Calculated properties

1. VSb2O5 (Pnma): r2SCAN+U stiffness matrix element C44 12.2 GPa, stiffness matrix element C55 27.1 GPa, stiffness matrix element C66 36.1 GPa
2. CsK2Cd2Cl7 (I4/mmm): r2SCAN+rVV10 electric field gradient Vzz at Cs 1.52 ×10²¹ V/m², EFG asymmetry parameter η at the Cs site 0.00, magnitude of e²qQ/h at the Cs site 0.126 MHz, highest ν_NQR(Cs) 0.027 MHz, electric field gradient Vzz at K -1.08 ×10²¹ V/m², EFG asymmetry parameter η at the K site 0.00
3. RuSn/amorphous Al2O3: r²SCAN (remark: a learned potential made the glass; this method failed a lab check: effective work function on HfO₂) effective work function of the metal on the dielectric 4.37 eV
4. Ir3 Mn1 P4 Y2 (P-4m2, tetragonal): r²SCAN normalized volume derivative of the magnetic moment, (V/M)(dM/dV) 1.15, bulk modulus 162 GPa
5. Sr3Pd2Sn3 (Cmcm): r²SCAN orbital-resolved DOS at EF for Sr 4d (eV⁻¹ per Sr atom) 0.59, orbital-resolved DOS at EF for Pd 4d (eV⁻¹ per Pd atom) 0.37, orbital-resolved DOS at EF for Sn 5s (eV⁻¹ per Sn atom) 0.046, orbital-resolved DOS at EF for Sn 5p (eV⁻¹ per Sn atom) 0.98
6. Ni2 Sn2 Ta1 Y1 (Pmn2_1, orthorhombic): r²SCAN r²SCAN bandgap excluding SOC 0.47 eV
7. ZnInGaO4 (R3m), Be on In's site: DD-RSH-CAM PL band width W(300 K) for electron capture by the 0 state 0.70 eV
8. Sc6Te2S (C2/m): r²SCAN critical temperature Tc (Coulomb pseudopotential μ* = 0.10) 0.46 K, critical temperature Tc (Coulomb pseudopotential μ* = 0.16) 0.00 K
9. ZnScCrO4 (Imma), at 600 K: r2SCAN+U phonon frequency below which 50% of the heat is carried for a grain size of 100 nm 96 cm-1, phonon frequency below which 90% of the heat is carried for a grain size of 100 nm 247 cm-1
10. O6 Pt1 Sc2 Sn1 (R3, rhombohedral): GGA-PBEsol minimum optical phonon frequency ω_min at the Γ point (imaginary modes negative) -187.7 cm-1
11. Rb2NaBiF6 (Fm-3m), electrons: HSE06 + spin-orbit coupling Seebeck coefficient at 900 K and a carrier concentration of 1e+18 cm⁻³ -779 uV/K, Seebeck coefficient at 900 K and a carrier concentration of 1e+19 cm⁻³ -581 uV/K, Seebeck coefficient at 900 K and a carrier concentration of 1e+20 cm⁻³ -382 uV/K, Seebeck coefficient at 900 K and a carrier concentration of 1e+21 cm⁻³ -181 uV/K
12. Ru1 Si1 (P2_1/c, monoclinic): HSE06 calculated energy band gap 0.00 eV; vs experiment: Ru1 Si1 (P213): band gap 0.26 eV (electrical transport)